DFT results

| Crystal | Space group | Case | Theory | Remark | net magnetic moment μ [μB per atom] | observed |
|---|---|---|---|---|---|---|
| zirconium sulfide (Zr2S3) | #148 | - | r2SCAN+rVV10 | - | 0.00 | - |
| thallium molybdenum oxide (Tl2MoO6) | #13 | - | DFT-r2SCAN | - | 0.00 | - |
| ZnTeO4 | P2/c | - | DFT-r2SCAN | - | 0.00 | - |
| ZrFeB4 | Pbam | - | DFT-r2SCAN | - | 0.00 | - |
| cesium potassium molybdenum fluoride (Cs2KMo3F12) | #166 | - | r2SCAN+U | - | 0.17 | - |
| Al2NNd3O7Sr | #38 | - | DFT-r2SCAN | 4f moments left out | 0.00 | - |
| Ag3PSe4 | I-42m | - | r2SCAN+rVV10 | - | 0.00 | - |
| TaFeAgO6 | P312 | on the lattice of TaRuAgO6 | DFT-PBEsol | - | 0.28 | - |
| manganese platinum silicide (MnPtSi) | #62 | - | DFT-r2SCAN | - | 1.17 | saturation moment per atom 0.9667 μB (powder, in a saturating field, 1.8 K, SQUID magnetometry) |
| ordered Mg0.25Zn0.75O | #31 | - | DFT-HSE06 | - | 0.00 | - |
| Ni5Cu2Zn | I4/mmm | - | DFT-r2SCAN | - | 0.26 | - |
| NiPd2Pt intermetallic | #123 | - | DFT-r2SCAN | - | 0.47 | - |
| BSi3Ti5 | #193 | - | DFT-r2SCAN | - | 0.00 | - |
| lithium zirconium nitride (Li2Zr3N4) | #164 | - | DFT-r2SCAN | - | 0.00 | - |
| francium gadolinium silver chloride (Fr2GdAgCl6) | #225 | - | r2SCAN+rVV10 | - | 0.70 | - |
| zinc blende Ge0.5Si0.5 | - | - | HSE06+D3 | - | 0.00 | - |